Beryllium has no positive electron affinity: its atomic anion is unbound.

The measured electron affinity of tungsten is 79 kJ/mol.

What is the electron affinity of scandium? It is 17 kJ/mol.

For niobium, the electron affinity is 89 kJ/mol.

The electron affinity of arsenic is 78 kJ/mol.

The measured electron affinity of gadolinium is 20 kJ/mol.